r²SCAN+U predicts that CeAsO₄ (I4₁/amd, tetragonal) has an electron density of states mass of 6.0 m_e, an effective density of conduction states at 300 K of 3.7e+20 per cm³, a distance to the next conduction band of its spin of 0.04 eV, a hole density of states mass of 39 m_e, an effective density of valence states at 300 K of 6e+21 per cm³ and a distance to the next valence band of its spin of 2.96 eV. B3LYP predicts that Cs₂Cd₃Te₄ (Ibam, orthorhombic) has a lattice constant a of 7.050 Å, a lattice constant b of 13.581 Å and a lattice constant c of 16.157 Å. Experimentally, Cs2Cd3Te4 (Ibam) has a = 6.667, b = 13.01, c = 15.39 Å (diffraction, on the paper's own axes). r²SCAN gives La₂MgRh₄As₃ (P4̄m2, tetragonal) a resistivity times mean free path along worst axis of 32.0 ×10⁻¹⁶ Ω m². HSEsol+SOC gives Ru₃PtNiAl₅ (P4mm, tetragonal) ([001], [100] shear strain component = +3%) a calculated band gap of 0.0 eV. r²SCAN predicts that TbOs₂Si₂ (I4/mmm, tetragonal) has an interband ε2 (3 eV) of 11 and an interband ε2 (5 eV) of 11. r²SCAN+rVV10 predicts that P63mc ZnO(10-10) on R-3c Ga2O3(01-12), fit 2 has a work of separation of 1.31 J/m², a shortest distance across of 1.93 Å and an interface dipole of 0.0441 eV. r²SCAN predicts that LaGa2Si2 (P-3m1) has a volume of 22 Å³ per atom. r²SCAN+SOC predicts that CoNi₃Pd₄ (C2/m, monoclinic) has an orbital moments (spins along b, Co) of 0.083 μB. PBEsol gives LaGa₅Pb (P4/nmm, tetragonal) a volume of 22 Å³ per atom. r²SCAN gives Ti₄Ta₂WMo₂ (P1̄, triclinic) a nearest neighbours (Ti–Mo) of 2.68 Å, a nearest neighbours (Ta–Mo) of 2.70 Å and a nearest neighbours (Ta–W) of 2.73 Å. HSE06 predicts that CdCN₂ (R3̄m, rhombohedral) (biaxial ε∥ = -2.4%, (0001) plane) (remark: doubtful) has a hole mass (harmonic mean over directions) of 0.808 m_e. r²SCAN+rVV10 gives La₂Mg₂Te₅ (P4̄m2, tetragonal) a volume of 35 Å³ per atom. PET-MAD-S 1.6+D3(BJ) (machine-learned potential) gives Cs₂PbZnF₆ (Fm3̄m, cubic) a lowest optical phonon at the zone centre (negative if imaginary) of 74.82 cm⁻¹. HSE06+SOC gives electrons in Ag₂CrO₄ (Fd3̄m, cubic) a Seebeck coefficient at 900 K (doping 1e+18 per cm³) of -849 μV/K, a Seebeck coefficient at 900 K (doping 1e+19 per cm³) of -650 μV/K, a Seebeck coefficient at 900 K (doping 1e+20 per cm³) of -452 μV/K and a Seebeck coefficient at 900 K (doping 1e+21 per cm³) of -254 μV/K. r²SCAN predicts that CaPd3Al (Cm) has an electrons per atom (filled shells, Pd 4d) of 9.5, a band centre from the Fermi level (filled shells, Pd 4d) of -3.00 eV, an electrons per atom (filled shells, Al 3p) of 2.2 and a band centre from the Fermi level (filled shells, Al 3p) of -3.22 eV. r²SCAN gives AgCrSe2 (P63/mmc) a distance to the next valence band of its spin of 0.00 eV.